Computed values

When YNi2B2C [I4/mmm] is calculated with r2SCAN meta-GGA, the resistivity times mean free path, ρλ (along c) is 11.41 10⁻¹⁶ Ω m².
When LiInSe2 [Pna21] is calculated with r2SCAN meta-GGA, the hydrostatic piezoelectric coefficient is 0.7 pC/N, the least principal strain coefficient in a field along the polar axis is -4.0 pC/N, the largest piezoelectric shear coefficient is 10.2 pC/N and the largest coupling of a shear thickness vibration is 2.0 %.
We ran G0W0@r²SCAN on ordered Hf0.5Zr0.5O2 [#4] and found that its least direct gap by G0W0 from r2SCAN is 6.25 eV and its excess of the least direct gap over the band gap by G0W0 from r2SCAN is 0.16 eV.
When MoP [P-6m2] is calculated with r2SCAN meta-GGA, the density is 7.31 g/cm³, the energy above competing phases is -114 meV/atom, the cohesive energy is 5.22 eV/atom and the states at Fermi level is 0.37 per eV per atom. When it is measured, the density is 7.34 g/cm³ (hexagonal, 298 K).
We ran r2SCAN meta-GGA on PbPdO2 [#74] and found that its energy of formation is -0.9 eV per atom.
When Al3Sb2As [#119] is calculated with DFT (PBEsol), the bulk modulus is 59 GPa.
When SrTl3 [#221] is calculated with the RPA on formation and cohesion (on PBEsol's orbitals), the cohesive energy by the RPA is 2.24 eV per atom and the formation energy by the RPA is -0.27 eV per atom.
We ran GW (G0W0@PBE) on BeTe [F-43m] and found that its computed smallest direct gap is 4.644 eV. Experimentally, BeTe (F-43m) has a smallest direct gap of 4.1 eV (298 K).
We ran r²SCAN+rVV10 on Tl4BaI6 [#12] and found that its volume is 45 Å³ per atom.
When alpha-SnO is calculated with DFT-LDA, the lowest optical phonon at the zone centre (negative if imaginary) is 116.3 cm⁻¹.
We ran MACE-MPA-0 (machine-learned potential) on LiAg7 [#225] and found that its bulk modulus is 73 GPa.
We ran DFT (PBEsol) on AgSbTe2 [R-3m] and found that its volume is 27 Å³ per atom. Experimentally, AgSbTe2 (P4/mmm) has a volume of 27.91 Å³/atom (293 K, diffraction).
When the (100) facet of CsPt4Ge4 [#87] (another cut) is calculated with DFT (PBE), the surface energy is 0.6 J/m².
When ordered Cs0.25K0.75F [#166] is calculated with HSE06 hybrid DFT, the net moment is 0.0 μB per atom.
We ran r2SCAN meta-GGA on Sc3Ni3Ga2Si [#189] and found that its volume is 15 Å³ per atom.
When hcp K [P63/mmc] is calculated with DFT (PBEsol), the density of states within about 0.2 eV of the Fermi level is 0.735 states/eV per atom, the mean Fermi velocity is 7.930 10⁵ m/s, the shear modulus (Hill average) is 1.34 GPa, the Young's modulus (Hill average) is 3.59 GPa, the energy relative to the bcc structure is 2.11 meV/atom and the Poisson's ratio (Hill average) is 0.339. When K (Im-3m) is measured, the Young's modulus is 3.4 GPa. When K (bcc, Im-3m) is measured, the Poisson's ratio is 0.35. When K (phase not stated) is measured, the shear modulus is 1.3 GPa (90 K, low reliability).